First-principles data

Compound  Space group  Functional  Remark  top zone-centre optical mode [cm-1]  expt.
HfMoN$_{2}$  P$\bar{6}$m2  SevenNet-0 (machine-learned potential)  without LO-TO splitting  681  -
plumbous iodide  P4$_{2}$/nmc  r²SCAN+rVV10  without LO-TO splitting  103  PbI2 (P-3m1): highest zone-centre phonon 93.97 cm⁻¹ (film, Raman spectroscopy)